r2SCAN+rVV10 predicts that TiSbS4 in No. 12 has an elastic tensor component C46 of -20.2 GPa. r²SCAN gives CaMg2Pd2As2 in R-3m an avg. Bader vol. (Ca) of 14.4 Å3, an avg. Bader vol. (Mg) of 5.9 Å3, an avg. Bader vol. (Pd) of 24.3 Å3 and an avg. Bader vol. (As) of 28.2 Å3. HSE06 predicts that Ag2HgGeTe3Se in Cm has a calculated bandgap energy of 0.52 eV. BEEF-vdW gives MgCd2Sn intermetallic in No. 123 a lowest ω_opt(Γ) (< 0 if imaginary) of 56.08 cm⁻¹. r²SCAN gives MgZr6Bi2 intermetallic in No. 189 a colour parameter L* of 76, an a* of 2, a b* value of 5 and a CIELAB chroma of 6. r²SCAN gives CaY3Pt2 intermetallic in No. 26 an elastic tensor component C11 of 99.7 GPa, an elastic tensor component C12 of 56.6 GPa, an elastic tensor component C13 of 50.3 GPa, an elastic tensor component C22 of 103 GPa, an elastic tensor component C23 of 49.8 GPa and an elastic tensor component C33 of 89.0 GPa. r²SCAN gives the molybdenum chromium germanide MoCr5Ge2 in No. 115 a logarithmic derivative of the magnetic moment with respect to volume of 11.3 and an incompressibility K of 186 GPa. r²SCAN gives V2Mn3Ga3 intermetallic in No. 71 a V 3d orbital occupancy per atom of 4.0, a vanadium 3d band centre (filled states only, Fermi level at zero) of -1.73 eV, a Mn 3d orbital occupancy per atom of 5.7, a manganese 3d band centre (filled states only, Fermi level at zero) of -2.91 eV, a Ga 4s orbital occupancy per atom of 1.2 and a gallium 4s band centre (filled states only, Fermi level at zero) of -7.27 eV. HSE06+D3(BJ) gives ordered Hf0.6Zr0.4S1.2Se0.8 in No. 156 (at 0.5 GPa) a lowest ω_opt(Γ) (< 0 if imaginary) of 17.70 cm⁻¹. r2SCAN+rVV10 gives Mn2GeSe5 in P-3 a ΔEf of -0.57 eV/atom. MACE-MPA-0 (machine-learned potential) gives the vanadium zirconium nitride V2ZrN in No. 65 (remark: without LO-TO splitting) a top zone-centre optical mode of 487 cm⁻¹. PBEsol gives TiSe2 in P42/mnm an average volume per atom of 21.9 Å^3/atom. In experiments on TiSe2 (P-3m1), the volume is 21.60 Å³/atom (diffraction).